Calculated properties

When rhombohedral sodium ruthenium oxide (NaRuO3) in R-3 is calculated with r²SCAN, the volume is 12.3 Å³/atom.
When monoclinic V4O2NH in Pm is calculated with r²SCAN, the volume is 9.2 Å³/atom.
When rhombohedral InSCl in R3m is calculated with r2SCAN+rVV10, the volume is 24.6 Å³/atom.
When trigonal barium calcium antimonide (BaCa2Sb2) in P-3m1 is calculated with PBEsol+D3(BJ), the volume is 35.9 Å³/atom.
We ran PET-OMat-S (machine-learned potential) on lithium fluoride (LiF) ((111) plane strained biaxially by -0.5%) and found that its volume is 8.3 Å³/atom. As measured, unstrained LiF (Fm-3m) has a volume of 8.17 Å³/atom (diffraction).
We ran GGA-PBEsol on zinc-blende BeS in F-43m and found that its volume is 14.2 Å³/atom.
We ran GGA-PBE on cubic V-Pt compound V3Pt in Fm-3m and found that its volume is 13.9 Å³/atom. Measurements on V3Pt (Pm-3n) find a volume of 13.95 Å³/atom (diffraction).
When triclinic lutetium zirconium oxide (Lu2Zr3O9) in P1 is calculated with r²SCAN, the volume is 12.2 Å³/atom.
We ran LDA on orthorhombic Si2GeSn in Pmm2 and found that its volume is 23.4 Å³/atom.
When monoclinic CsBH4S4 in Cc is calculated with r²SCAN, the volume is 23.1 Å³/atom.
When trigonal WSSe in P3m1 ((0001) plane strained biaxially by +0.8%) is calculated with GFN1-xTB (tight binding), the volume is 18.1 Å³/atom.
We ran PBEsol+D3 on trigonal In2Ga2SSe3 in P3m1 (under uniaxial strain of -3% in the [11-20] direction) and found that its volume is 25.3 Å³/atom.